NbSiSe3 (space group R-3) (bands: r2scan, kelvin: 600) was studied in r2SCAN+DMFT on the frontier bands at 600 K, where its instantaneous local moment along one axis by DMFT on the frontier bands equals 1.53 μB.
Cu$_2$BeSiTe$_4$ (space group I$\bar{4}$2m) was studied in DFT-r2SCAN, where its calculated band gap equals 0.32 eV.
Within r2SCAN+U, a disordered solid solution of Ni$_{0.125}$Mg$_{0.875}$WO$_4$ (space group P2/c) is found to have a mean sizes of spin moments in atomic spheres (Ni) of 1.71 μB.
NbAlCa$_2$O$_6$ (space group I4/m) (fixed Sr$_2$AlNbO$_6$ cell) was studied in DFT-HSE06, where its lowest optical phonon at the zone centre (negative if imaginary) equals -106.0 cm⁻¹.
YbSr$_2$Si$_3$O$_9$ (space group C2/c) was studied in HSEsol, where its magnetic moment equals 0.00 μB/atom.
Within DFT-r2SCAN, CuSmBaS$_3$ (0 1 1) (space group Cmcm) is found to have a surface energy of 0.57 J/m2.
Within DFT-r2SCAN, Al$_2$Ag$_2$SeS$_3$ (space group C2) is found to have an electronic permittivity of 5.47, an ionic permittivity of 2.41, a refractive index of 2.34, a birefringence of 0.085, a reflectance below the gap of 0.161 and an electronic polarisability of 25.2 Å³ per formula unit.
Fe$_{\mathrm{Mg}}$ in inverse spinel magnesium gallate (space group Imma) (optimal growth conditions for forming the defect) was studied in r2SCAN with HSE06 band edges, where its formation energy with Fermi level at valence band top (charge +3) equals -4.46 eV, its formation energy with Fermi level at valence band top (charge +2) equals -4.23 eV and its formation energy with Fermi level at valence band top (charge +1) equals -2.98 eV.
Within DFT-r2SCAN, La6Ag3Zn (space group P21/m) is found to have a mean Bader basin volume (La) of 28.0 Å³, a mean Bader basin volume (Ag) of 32.0 Å³ and a mean Bader basin volume (Zn) of 32.4 Å³.
Within r2SCAN+U, AlCoZnO$_4$ (space group P4$_1$22) is found to have a calculated band gap of 3.12 eV.
Within r2SCAN+rVV10 with HSE06 band edges, pyrite-type CuS$_2$ (100) deposited on cubic CoO (100) (remark: this method failed a lab check: a barrier's change between two metals on one substrate) is found to have an electron barrier of 2.07 eV and a hole barrier of 1.54 eV.
Sn$_4$CuPd$_2$ (space group R$\bar{3}$m) (at p = 1 GPa) was studied in PET-OMAD-S (machine-learned potential) (remark: without LO-TO splitting), where its highest zone-center phonon equals 230 cm-1.
Co$_2$ZnSe$_4$ (space group Fd$\bar{3}$m) was studied in DFT-r2SCAN, where its volume equals 18.5 Å³/atom.
P$_{\mathrm{Si}}$ in HP2-silicon disulfide (4e Wyckoff site, (x, y, z) = (0.2, 0.13, 0.66)) was studied in r2SCAN with HSE06 band edges, where its transition level above valence band (+1/0) equals 2.44 eV, its transition level below conduction band (+1/0) equals 1.42 eV, its transition level above valence band (0/-1) equals 2.60 eV and its transition level below conduction band (0/-1) equals 1.26 eV.
Within r2SCANh, Zn$_7$Hg$_5$S$_{12}$ (space group C2) is found to have a formation energy of -0.69 eV/atom.
Pd$_8$Ni$_2$Mg (space group P$\bar{1}$) was studied in DFT-r2SCAN, where its mean Bader basin volume (Mg) equals 5.3 Å³, its mean Bader basin volume (Ni) equals 11.3 Å³ and its mean Bader basin volume (Pd) equals 16.4 Å³.
PtPd$_2$Se$_6$ (space group R$\bar{3}$) was studied in HSE12, where its calculated band gap equals 0.00 eV.
Within DFT-r2SCAN, CuMnSrAs$_2$ (space group I$\bar{4}$m2) is found to have a calculated band gap of 0.00 eV.
Within GW (G₀W₀@r2SCAN), CrFeO$_3$ (space group R$\bar{3}$) is found to have a calculated band gap of 1.58 eV. In experiments on CrFeO3 (alloy, R-3c), the band gap is 1.67 eV (diffuse reflectance at room temperature).
Au$_2$Pd$_5$Ti (space group I4/mmm) was studied in DFT-r2SCAN, where its states at the Fermi level equals 0.42 per eV per atom.
In$_2$Zn$_2$MgSr (space group P$\bar{3}$m1) was studied in DFT-r2SCAN, where its electrons per atom (filled shells, Zn 3d) equals 10, its band centre from the Fermi level (filled shells, Zn 3d) equals -7.63 eV, its electrons per atom (filled shells, In 5s) equals 1.6, its band centre from the Fermi level (filled shells, In 5s) equals -5.82 eV, its electrons per atom (filled shells, In 5p) equals 3.4 and its band centre from the Fermi level (filled shells, In 5p) equals -2.32 eV.
SnHfZrTe6 (space group P3m1) was studied in BEEF-vdW, where its formation energy equals -0.58 eV/atom.
Within DFT-r2SCAN, Cu$_3$LuBa$_2$O$_6$ (space group P4/mmm) is found to have a hole mass (in the ab plane) of 2.1 m_e.
Within mBEEF, Zr4Ga2S (space group C2/m) is found to have a density of states within about 0.2 eV of the Fermi level of 0.701 states/eV per atom.